Within r2SCAN, Ni2 Sc1 Si2 in I4/mmm is found to have a cell volume per atom of 13.7 Å³/atom.
Within r²SCAN+D3(BJ)-ATM, C54 TiGe2 in Fddd (-1% (100) biaxial strain) is found to have a cell volume per atom of 15.4 Å³/atom. Measurements on unstrained TiGe2 (Fddd) find a volume of 15.97 Å³/atom (diffraction).
Within r2SCAN, C1 O2 Ti6 in Pnnm is found to have a cell volume per atom of 12.4 Å³/atom.
Within PBEsol, Cd1 Hf1 Mg1 Zn1 in Cm is found to have a cell volume per atom of 18.7 Å³/atom.
Within PBEsol, BeTe in F-43m is found to have a cell volume per atom of 22.0 Å³/atom.
A15 Ta3Au in Pm-3n was studied in PBEsol, where its cell volume per atom equals 17.3 Å³/atom. In experiments on Ta3Au (Pm-3n), the volume is 17.78 Å³/atom (diffraction).
A disordered solid solution of Sn0.242Ti0.758Se2 in P-3m1 was studied in r²SCAN+rVV10, where its cell volume per atom equals 23.4 Å³/atom.
Within HSE06, Hf1 Ni1 P1 in P-6m2 (-1.2% (0001) biaxial strain) is found to have a cell volume per atom of 14.1 Å³/atom.
Within r²SCAN+U, alpha-CrPO4-type SrCo2Fe(PO4)3 is found to have a cell volume per atom of 12.0 Å³/atom.
Within PBEsol, AlB2-type ZrB2 is found to have a cell volume per atom of 10.0 Å³/atom. Measurements on it find a volume of 10.18 Å³/atom (diffraction).
Ca1 Mo2 O4 in I41/amd (uniaxial [100] strain of +2.4%) was studied in HSE06, where its cell volume per atom equals 12.3 Å³/atom.
Within r²SCAN+rVV10, Li1 S2 Sn1 Tl1 in C2/m is found to have a cell volume per atom of 24.5 Å³/atom.
CoGa3 in P42/mnm was studied in PET-OMat-S (machine-learned potential), where its cell volume per atom equals 16.0 Å³/atom. Measurements on it find a volume of 15.33 Å³/atom (diffraction).
H1 Lu1 Pb1 in P-6m2 was studied in r2SCAN, where its cell volume per atom equals 18.7 Å³/atom.
Ba1 Mg2 S3 in Immm was studied in SevenNet-l3i5 (machine-learned potential), where its cell volume per atom equals 23.4 Å³/atom.
As2Te3 in P63cm was studied in r²SCAN+rVV10, where its cell volume per atom equals 31.9 Å³/atom. Experiment gives As2Te3 (C2/m) a volume of 28.25 Å³/atom (diffraction).